[HSE06 hybrid DFT] MgRuN2 (Pna2_1): theoretical band gap Eg = 0.0 eV
[r2SCAN meta-GGA] YNi4Zn2 (I4/mmm): closest Ni–Ni contact distance = 2.38 Å, closest Zn–Zn contact distance = 2.46 Å, Y–Ni nearest-neighbor distance = 2.70 Å
[r2SCAN meta-GGA] ZrNbO4 (P2_1/c): magnitude of CQ(Nb) = 37.6 MHz, position of the highest-frequency peak in the niobium NQR spectrum = 6.20 MHz
[HSE06 hybrid DFT] LiScNiSi (F-43m), -1.2% biaxial strain in the (001) plane: theoretical band gap Eg = 0.9 eV
[r2SCAN meta-GGA] LiB15 (Imma): formation energy = -0.1 eV/atom
[r2SCAN meta-GGA] Y4CoPt (C2/c): crystallographic density Dx = 6.66 g/cc
[PET-OMat-S (machine-learned potential)] GeSi2 (I4_1/amd), ε_biax = +2.4% in the (001) plane: volume = 22 Å^3/atom
[r2SCAN meta-GGA] CuNbF6 (R-3): mean energy of the longitudinal polar phonons = 38 meV
[r2SCAN meta-GGA] WInO4 (P2_1/c), substitutional S impurity at the O site (2-fold site), site fraction 1/16: cell length a = 5.794 Å, length of lattice vector b = 4.847 Å, lattice parameter c = 5.862 Å, mean dopant-site bond length (CN = 2) = 2.312 Å, per-atom volume change ΔV/V0 = 5.431 %
[DFT (PBEsol)] In2AlP2As (I-4m2), at a pressure of 3 GPa: min. optical phonon freq. at Γ (imag. as negative) = 47.13 cm⁻¹, Tr(κL)/3 at 300 K = 16.29 W/mK, κ_lat ⊥ c at 300 K = 18.80 W/mK, Tr(κL)/3 at 300 K with zero isotopic mass variance = 16.31 W/mK
[r2SCAN meta-GGA] Zr4CoGa12 (Im-3m): optical absorption per unit volume of a small spherical particle in water between 400 and 700 nm = 13 μm²/μm³, optical absorption per unit volume of a small spherical particle in water between 700 and 1350 nm = 4.2 μm²/μm³
[DFT-LDA] MnNi2Al4 (R-3m), Zn substituting for Ni, 1 in 8: mean density of states in a window of roughly ±0.4 eV centred on EF = 0.578 states/eV per atom, spin polarization P close to the Fermi level = -38.54 %, cell spin magnetic moment = 4.115 Bohr magnetons, maximum local spin moment = 1.279 Bohr magnetons
[r2SCAN meta-GGA] Y2CoPt3Ge4 (P-4m2): d ln M/d ln V = 1.43, B = 138 GPa
[r2SCAN meta-GGA] Cu2O3 (Cmmm): plasma frequency = 2.30 eV, rms electron group velocity at EF = 3.08 ×10⁵ m/s, ρ·λ = 31.7 ×10⁻¹⁶ Ω m², lowest plasma frequency ωp = 1.15 eV, ωp,max = 3.40 eV, ρ0λ along the best axis = 16.0 ×10⁻¹⁶ Ω m²
[DFT-LDA] I (I4/mmm), at a pressure of 6 GPa: volume = 30 Å^3/atom; vs measured: I (Cmce) at ambient pressure: volume = 41.15 Å³/atom (100 K, diffraction)
[r2SCAN meta-GGA] V2MnRu (Fm-3m): real part of the dielectric constant at a wavelength of 633 nm = 0.68, optical dielectric constant (imaginary part, 633 nm) = 29
[r2SCAN+U] VSbO2 (C2/m): electronic DOS at the Fermi energy = 0.28 per eV per atom
[r2SCAN+U] ScCr2W2O3F9 (R32): compression modulus = 75 GPa
[r2SCAN meta-GGA] FrCu3TiS4 (P21/m): hull distance = 0.0 meV atom⁻¹, crystallographic density Dx = 4.72 g/cc, energy of formation including the spin-orbit interaction = -0.982 eV/atom
[r2SCAN meta-GGA] YPd9Au2 (P4/mmm): C11 = 194 GPa, C12 = 143 GPa, C13 = 144 GPa, C33 = 197 GPa, C44 = 72.3 GPa, C66 = 67.1 GPa
[r2SCAN meta-GGA] cotunnite HfO2 (Pnma): percent change in lattice parameter a per 1% change in volume = 0.22, percent change in lattice parameter b per 1% change in volume = 0.45, percentage lattice strain Δc/c at 1% volume dilatation = 0.33
[r2SCAN meta-GGA] Sr3Au2Zn9 (Immm): volume = 20 Å^3/atom
[r2SCAN meta-GGA] Co2WSi3 (P-4m2), ε_biax = +1.6% in the (001) plane: volume = 14 Å^3/atom
[r2SCAN meta-GGA] Hf2Ta4Al3C3 (C2/c): mean atoms-in-molecules (AIM) charge on Hf = 1.56 e, mean atoms-in-molecules (AIM) charge on Ta = 1.05 e, mean atoms-in-molecules (AIM) charge on Al = -0.39 e, mean atoms-in-molecules (AIM) charge on C = -2.04 e